Crystal	Space group	Case	lab value	Theory	Average volume per atom [Å³/atom]
Tl3AsS3	R3m	-0.8% biaxial strain parallel to (0001)	unstrained Tl3AsS3 (R3m): volume = 26.41 Å³/atom (diffraction)	LDA	24
In3Se4	P-43m	-	-	r2SCAN+rVV10	30
RbI	P6_3/mmc	-	RbI (Fm-3m): volume = 49.47 Å³/atom (diffraction)	r2SCAN	51
Ti3O4	I4/mmm	-	-	r2SCAN	10
Nb2Cr3N5	P-6m2	-	-	PBEsol	9
Ba10Ta10O21N9	Pmmm	-	-	r2SCAN	14
ferroelectric NaNO2	-	-	volume = 13.00 Å³/atom (30 K, diffraction)	vdW-DF2	14
Li2PbMnBr6	R3	-	-	r2SCAN+U+rVV10	27